Computed values

When intermetallic Cu3Ga (Pmmn) (spin polarisation off) is calculated with r²SCAN, the ρ is 8.91 g/cm³, the atomisation energy per atom is 3.73 eV atom⁻¹ and the N(EF) is 0.304 per eV per atom. When electron carriers in BaInGeF (P4/nmm) is calculated with HSE06 + SOC, the Seebeck coefficient (1e+18 cm⁻³ doping, 900 K) is 14 uV/K, the Seebeck coefficient (1e+19 cm⁻³ doping, 900 K) is 14 uV/K and the Seebeck coefficient (1e+20 cm⁻³ doping, 900 K) is 11 uV/K. When a neutral missing S atom (site 3 of 6) in Mo3VS6Se2 (P3m1) (vs. pure elements, 36 atoms/cell) is calculated with rVV10, the formation enthalpy is 3.12 eV. We ran r²SCAN+rVV10 on Cs2Rb3AgCl6 (C2/m) and found that its electron DOS effective mass is 0.48 m₀, its effective density of states in the conduction band at room temperature is 8.3e+18 cm⁻³, its gap to the next-higher conduction band is 2.05 eV, its mh is 34 m₀, its density of states effective mass of holes is 18 m₀ and its effective density of states in the valence band at room temperature is 1.9e+21 cm⁻³. When NbCo4Ga (F-43m) is calculated with r²SCAN, the N_4d(EF) of Nb in states/(eV·Nb atom) is 0.36, the N_3d(EF) of Co in states/(eV·Co atom) is 1.15, the N_4s(EF) of Ga in states/(eV·Ga atom) is 0.016 and the N_4p(EF) of Ga in states/(eV·Ga atom) is 0.13. We ran r²SCAN on intermetallic Mg2PtGa8 (P4/mmm) and found that its unscreened Drude plasma frequency ħω_p is 7.02 eV, its lowest unscreened intraband plasma energy over electric-field directions is 6.50 eV, its energy of the lowest-lying plasmon is 14.15 eV, its localized surface plasmon resonance quality factor −ε1/ε2 at 633 nm is 0.86, its solar-weighted absorptance of an optically thick sample is 19 % and its T_lum (film thickness 10 nm) is 11 %. We ran r²SCAN+SOC on a (001)-oriented surface of intermetallic ScZr8 (I4/mmm) (film thickness 8.8 Å) and found that its work function Φ is 3.76 eV. When K2UW2O10 (potassium uranium tungsten oxide) (Pnma) is calculated with r²SCAN, the per-atom electron population of the occupied W(5d) states is 3.1, the tungsten 5d band centre (filled states only, valence band top at zero) is -4.16 eV, the per-atom electron population of the occupied O(2p) states is 4.7 and the oxygen 2p band centre (filled states only, valence band top at zero) is -2.36 eV. When HfZr3Mo2Ge4 (hafnium zirconium molybdenum germanide) (Amm2) is calculated with r²SCAN, the ρ is 8.758 g/cm³, the mean nearest-neighbour (NN) spacing is 2.617 angstrom, the a-axis lattice constant is 3.816 angstrom, the length of lattice vector b is 9.641 angstrom, the c is 9.632 angstrom and the average distance d_avg from Hf to the 6 nearest atoms is 2.776 angstrom. We ran HSE06 + SOC on electron carriers in Ca2Sn (dicalcium stannide) (Pnma) and found that its Seebeck coefficient (1e+18 cm⁻³ doping, 300 K) is -436 uV/K, its Seebeck coefficient (1e+19 cm⁻³ doping, 300 K) is -257 uV/K, its Seebeck coefficient (1e+20 cm⁻³ doping, 300 K) is -122 uV/K and its Seebeck coefficient (1e+21 cm⁻³ doping, 300 K) is -34 uV/K. When Nb2Ru3Sn2 (R3m) (+2.25% shear strain between [1-100] and [11-20]) is calculated with GGA-PBEsol, the calculated energy band gap is 0.00 eV. When Rh(001) on MoO2(−101) (tugarinovite structure) is calculated with r²SCAN+rVV10, the equilibrium interfacial distance d0 is 1.32 angstrom. We ran r²SCAN on ScMnSi (P-62m) and found that its relative change in cell parameter a (%) for a relative volume change of 1% is 0.37 and its percent change in lattice parameter c per 1% change in volume is 0.27. When intermetallic Ba3In2Sn2 (Immm) is calculated with r²SCAN, the reflectivity (450 nm) is 45 %, the reflectivity (550 nm) is 47 %, the reflectivity (633 nm) is 44 % and the reflectivity (650 nm) is 43 %. When ScPtSi (P-62m) is calculated with r²SCAN, the unscreened Drude plasma frequency ħω_p is 3.53 eV, the lowest unscreened intraband plasma energy over electric-field directions is 2.86 eV, the energy of the lowest-lying plasmon is 17.18 eV, the solar-weighted absorptance of an optically thick sample is 52 %, the T_lum (film thickness 10 nm) is 33 % and the bandwidth of hyperbolic dispersion is 0.00 eV. When ErScO2Se (P21/m) is calculated with HSE06 (remark: 4f levels left out), the calculated Eg (direct) is 3.78 eV. We ran r²SCAN on Ca2La3Ge5 (calcium lanthanum germanide) (P63/mmc) and found that its volume is 29.0 Å3/atom. When CaIrO3 (Pnma) (at 300 K) is calculated with r²SCAN, the phonon frequency below which 50% of the heat is carried is 73 cm-1 and the phonon frequency below which 90% of the heat is carried is 185 cm-1. We ran r²SCAN on intermetallic CaPd2Pt3 (P6/mmm) and found that its reflectivity (450 nm) is 63 %, its reflectivity (550 nm) is 64 %, its reflectivity (633 nm) is 66 % and its reflectivity (650 nm) is 66 %. When Pd3P2S8 (palladium thiophosphate) (P-3m1) is calculated with r²SCAN, the Fröhlich α for holes is 0.40 and the electron polaron coupling constant α is 0.32. When Y2NiB4O10 (P21/c) is calculated with r²SCAN+U shifted to the HSE06 gap, the direct absorption onset at α = 1 μm⁻¹ is 5.71 eV, the calculated absorption edge offset above Eg is 0.46 eV, the direct absorption onset at α = 10 μm⁻¹ is 6.19 eV, the α_dir(589 nm) is 0.00 per μm and the ideal solar cell efficiency for a 0.5 μm thick absorber with direct absorption only is 0.0 %. When LaMnNP (P4/nmm) ((001) plane strained biaxially by +3%, remaining dimensions unchanged) is calculated with GGA-PBEsol, the ΔE vs. the undeformed cell is 29.39 meV atom⁻¹ and the mean in-plane stress σ∥ (positive = tensile) is 10.14 GPa. We ran r²SCAN on LiHfS2 (lithium hafnium sulfide) (Fd-3m) and found that its lowest principal plasma energy is 3.82 eV, its intermediate-to-maximum principal plasma frequency ratio is 1, its fraction of incident solar radiation absorbed by a flat surface is 58 %, its luminous transmittance in daylight (10 nm film) is 92 %, its localized surface plasmon resonance quality factor −ε1/ε2 at 633 nm is 0.00 and its reflectance at 633 nm is 11 %. When SrO (P63/mmc) is calculated with r²SCAN, the calculated Eg (direct) is 3.83 eV. As measured, SrO (Fm-3m) has a smallest direct gap of 5.79 eV (at X, at an unstated temperature, by optical measurements, on a single crystal). We ran HSE06 on Ag2CuNiF6 (silver copper nickel fluoride) (P21/c) and found that its calculated Eg (direct) is 3.83 eV. We ran r²SCAN+rVV10 on C10H9NO6Zn (P-1) and found that its bulk modulus K is 24 GPa. We ran r²SCAN on NaYP2O7 (sodium yttrium diphosphate) (P21) and found that its bulk modulus under hydrostatic loading is 30.6 GPa. We ran HSE06@PBE on PbCdS2 (lead cadmium sulfide) (P3m1) (at 0.5 GPa) and found that its calculated smallest valence-to-conduction band gap at the same k-point is 2.506 eV. When Tl3MoF6 (thallium molybdenum fluoride) (R-3m) is calculated with r²SCAN+U, the per-atom electron population of the occupied Tl(6s) states is 1.8, the thallium 6s band centre (filled states only, valence band top at zero) is -3.77 eV, the per-atom electron population of the occupied Tl(6p) states is 0.5, the thallium 6p band centre (filled states only, valence band top at zero) is -4.36 eV, the per-atom electron population of the occupied Mo(4d) states is 3.9 and the molybdenum 4d band centre (filled states only, valence band top at zero) is -2.42 eV. When TiMnB (titanium manganese boride) (P-62m) is calculated with r²SCAN, the per-atom electron population of the occupied Ti(3d) states is 2.9, the Ti 3d-band center vs. EF (occupied states) is -2.12 eV, the per-atom electron population of the occupied Mn(3d) states is 5.8, the Mn 3d-band center vs. EF (occupied states) is -2.45 eV, the per-atom electron population of the occupied B(2p) states is 2.8 and the B 2p-band center vs. EF (occupied states) is -3.09 eV. When holes in Nb9VO25 (I-4) is calculated with r²SCAN + SOC (remark: The holes are so heavy that they may hop rather than move in bands, which the calculation assumes), the highest power factor normalised by the relaxation time at 600 K is 7.6 ×10¹⁰ W/(m K² s) and the highest power factor normalised by the relaxation time at 900 K is 10 ×10¹⁰ W/(m K² s). We ran r²SCAN on Li2TiTeO6 (Fm-3m) and found that its calculated smallest valence-to-conduction band gap at the same k-point is 2.548 eV. Experiment gives Li2TiTeO6 (Pnn2) a band gap of 3.67 eV.